First-principles data

layered lithium cobalt oxide, under 6 GPa; PBEsol; lattice constant a 2.791 Å; lattice constant c 13.57 Å; density 5.328 g/cm³; mean distance to the nearest neighbour 1.934 Å; shortest distance from O to its first shell of neighbours 1.897 Å; longest distance from O to its first shell of neighbours 2.046 Å [measured: LiCoO2 (layered rhombohedral, R-3m) at ambient pressure: a = 2.816, c = 14.053 Å (hexagonal setting, powder XRD); LiCoO2 (layered, R-3m) at ambient pressure: density = 5.1 g/cm³ (theoretical density)]
Ga4 Ge1 Te7 [P3̄m1, No. 164], -3% [11̄00] uniaxial strain; rev-vdW-DF2; lattice constant a 4.023 Å; lattice constant c 22.79 Å; density 6.392 g/cm³; mean distance to the nearest neighbour 2.779 Å; shortest distance from Ga to its first shell of neighbours 2.709 Å; longest distance from Ga to its first shell of neighbours 3.173 Å
AlB2-type hafnium diboride, under 5 GPa; PBEsol; lattice constant a 3.110 Å; lattice constant c 3.421 Å; density 11.60 g/cm³; mean distance to the nearest neighbour 2.024 Å; shortest distance from Hf to its first shell of neighbours 2.480 Å; longest distance from Hf to its first shell of neighbours 2.480 Å [measured: HfB2 (P6/mmm) at ambient pressure: density = 11.01 g/cm³; HfB2 (hexagonal, P6/mmm) at ambient pressure: a = 3.141 Å]
In [I4/mmm], at 4 GPa; PBEsol (remark: doubtful: the k-mesh, or the interpolation on it, may be too coarse); lattice constant a 3.354 Å; lattice constant c 4.221 Å; mean distance to the nearest neighbour 3.175 Å; shortest distance from In to its first shell of neighbours 3.175 Å; longest distance from In to its first shell of neighbours 3.354 Å [measured: In (tetragonal, I4/mmm) at ambient pressure: a = 4.598 Å (298 K, face-centred cell)]